First-principles data

At the r²SCAN level, orthorhombic ordered Hg0.75Cd0.25S (space group Amm2) (at the lattice parameters of Hg3ZnS4) shows a calculated min. direct gap of 0.229 eV. At the SOGGA level, hexagonal RbAs4N3O6 (space group P6/mmm) (at the lattice parameters of KAs4N3O6) shows a calculated min. direct gap of 3.311 eV. At the r²SCAN level, rhombohedral AuBa2S2Br (space group R-3m) shows a calculated min. direct gap of 3.068 eV. According to HSE06, trigonal ordered AgCl0.5I0.5 (space group P3m1) (uniaxial [11-20] strain of +1%) has a calculated min. direct gap of 1.649 eV. At the HSE06 level, davemaoite (CaSiO3) (space group Pm-3m) (uniaxial [001] strain of -1.5%) shows a calculated min. direct gap of 7.000 eV, a directionally averaged hole effective mass (harmonic mean) of 0.864 mₑ, an E_strained − E_unstrained of 2.008 meV per atom and a uniaxial stress (+ tensile, − compressive) of -4.604 GPa. According to HLE17, BeSe (space group P63/mmc) has a calculated min. direct gap of 3.352 eV. Measurements on BeSe (zincblende, F-43m) find a smallest direct gap of 5.5 eV (direct gap at zone centre). At the HISS level, trigonal HgCd3S3Te (space group P3m1) shows a calculated min. direct gap of 0.629 eV and a directionally averaged hole effective mass (harmonic mean) of 0.316 mₑ. At the HSE06 level, triclinic Na2BaGeSSe3 (space group P1) shows a calculated min. direct gap of 2.803 eV and a directionally averaged hole effective mass (harmonic mean) of 0.986 mₑ. At the HSE06 level, tetragonal SnTiBa2O6 (space group P4/mmm) shows a calculated min. direct gap of 3.424 eV. According to r2SCAN0, AsS (space group C2/c) (at 1.5 GPa) has a calculated min. direct gap of 2.855 eV. At the HSE06 level, orthorhombic GaIn4B2P7 (space group Imm2) shows a calculated min. direct gap of 0.980 eV. According to MVS, rhombohedral TaCs3SeTe3 (space group R3m) has a calculated min. direct gap of 2.330 eV. According to HSE06, triclinic AuBaO4 (space group P-1) (at the lattice parameters of BaCuO4) has a calculated min. direct gap of 2.225 eV. According to PBEsol, HgZnCdSe3 (space group Cc) (remark: doubtful: the gap is so narrow that the bands may be crossed or inverted) has a calculated min. direct gap of 0.113 eV. According to BEEF-vdW, rhombohedral Ge5SSeTe3 (space group R3m) has a calculated min. direct gap of 0.310 eV. At the GLLB-SC level, cubic Au2S (space group Pn-3m) (uniaxial [111] strain of -0.8%) shows a calculated min. direct gap of 3.380 eV. At the TASK level, orthorhombic GeTe2 (space group Fdd2) ((001) plane strained biaxially by +3%, remaining dimensions unchanged) shows a calculated min. direct gap of 1.486 eV. At the PBEsol level, rocksaline MoMgN2 (uniaxial [0001] strain of -1%) shows a calculated min. direct gap of 1.597 eV. According to PBE0@PBE, tetragonal Sn2LaCsO6 (space group P4/mmm) (uniaxial [001] strain of -1.5%) has a calculated min. direct gap of 3.798 eV. At the PBEsol level, BaPdS2 (space group Cmcm) shows a calculated min. direct gap of 0.168 eV. At the PBEsol level, cubic CdMgRb2F6 (space group Fm-3m) shows a calculated min. direct gap of 5.024 eV. At the B1WC level, rhombohedral CdCa2SeO6 (space group R-3) shows a calculated min. direct gap of 3.433 eV. According to PBE0, monoclinic C2N4O4Se3 (space group C2/c) has a calculated min. direct gap of 2.771 eV. At the HSE06 level, rhombohedral HfSrO3 (space group R-3c) shows a calculated min. direct gap of 5.807 eV. In experiments on HfSrO3 (Pnma), the band gap is 6.1 eV (film, spectroscopic ellipsometry).